Simulation summary

[PBEsol] AlBP₂ (space group P3m1, no. 156): incompressibility = 108 GPa
[PET-MAD-S 1.6 (machine-learned potential)] Na3As-type Na₃P, -2% isotropic strain within the (0001) plane: volume per atom = 22 Å3/atom; vs expt.: unstrained Na3P (P63/mmc): volume 23.32 Å³/atom (165 K, diffraction)